Laboratory data

Researchers measured Na2LiAlF6 (P21/c, 20 atoms per cell, 293 K, diffraction) and found that its cell volume is 213 Å³.
When K2TcF6 (P-3m1, Z = 1, single crystal, 213 K, single-crystal X-ray diffraction) is measured, the cell volume is 134 Å³.
When BaPbO3 (cubic perovskite, Pm-3m, Z = 1) is measured, the cell volume is 77 Å³.